formula & space group & case & observed & theory & remark & result \\
\hline
CsLiMgS$_{2}$ & C2/m & - & - & r²SCAN+rVV10 & - & theoretical minimum vertical gap between the valence and conduction bands 3.79 eV \\
Tl$_{2}$ZnSnS$_{4}$ & I$\bar{4}$2m & - & - & hybrid DFT (HSE06) & - & theoretical minimum vertical gap between the valence and conduction bands 1.27 eV; bandgap calculated with spin–orbit coupling (SOC) 1.05 eV; theoretical smallest direct gap including spin–orbit coupling (SOC) 1.05 eV \\
Dy2S3 & Pnma & on the r2SCAN structure & band gap = 1.77 eV (orthorhombic) & DD-RSH-CAM & 4f levels left out & theoretical minimum vertical gap between the valence and conduction bands 1.69 eV \\
InReS$_{3}$ & I$\bar{4}$m2 & - & - & r²SCAN+rVV10 & - & theoretical minimum vertical gap between the valence and conduction bands 1.23 eV \\
Cs$_{3}$Y$_{3}$ZrS$_{8}$ & R$\bar{3}$m & - & - & r²SCAN+rVV10 & - & theoretical minimum vertical gap between the valence and conduction bands 2.11 eV \\
BaAg$_{2}$SnS$_{4}$ & I222 & on the r2SCAN structure & - & GLLB-SC & - & theoretical minimum vertical gap between the valence and conduction bands 2.01 eV \\
LaNiAsO$_{6}$ & P6$_{3}$22 & - & - & hybrid DFT (HSE06) & - & theoretical minimum vertical gap between the valence and conduction bands 3.22 eV \\
HgIn2S4 & Fd-3m & on the r2SCAN structure & smallest direct gap = 1.75 eV (optical reflection) & G0W0@r²SCAN, plus r²SCAN's shift by spin-orbit coupling & - & theoretical minimum vertical gap between the valence and conduction bands 1.71 eV \\
CaY$_{2}$Te$_{4}$ & Cmcm & - & - & r²SCAN+rVV10 & - & theoretical minimum vertical gap between the valence and conduction bands 1.17 eV; bandgap calculated with spin–orbit coupling (SOC) 0.50 eV \\
Cs$_{4}$KCuO$_{2}$S & P4/mmm & - & - & hybrid DFT (HSE06) & - & theoretical minimum vertical gap between the valence and conduction bands 2.25 eV; bandgap calculated with spin–orbit coupling (SOC) 2.20 eV \\
RbCaICl$_{2}$ & P4/mmm & - & - & hybrid DFT (HSE06) & - & theoretical minimum vertical gap between the valence and conduction bands 5.69 eV; bandgap calculated with spin–orbit coupling (SOC) 5.35 eV; theoretical smallest direct gap including spin–orbit coupling (SOC) 5.43 eV \\
MgSiO3 post-perovskite & Cmcm & - & MgSiO3 (enstatite, Pbca): band gap = 8.8 eV (300 K, normal-incidence specular reflectance) & hybrid DFT (HSE06) & - & theoretical minimum vertical gap between the valence and conduction bands 7.03 eV \\
K2AgAlH6 & I4/mmm & - & - & DFT (r2SCAN) & - & theoretical minimum vertical gap between the valence and conduction bands 1.71 eV \\
FrCoVF6 & C2/m & - & - & hybrid DFT (HSE06) & - & theoretical minimum vertical gap between the valence and conduction bands 3.42 eV; bandgap calculated with spin–orbit coupling (SOC) 3.42 eV \\
Rb$_{2}$LiGeBr$_{5}$ & Cmc2$_{1}$ & - & - & hybrid DFT (HSE06) & - & theoretical minimum vertical gap between the valence and conduction bands 3.53 eV; bandgap calculated with spin–orbit coupling (SOC) 3.21 eV \\
C6H14CuN2O5 & C2/c & - & - & hybrid DFT (HSE06) & - & theoretical minimum vertical gap between the valence and conduction bands 4.27 eV \\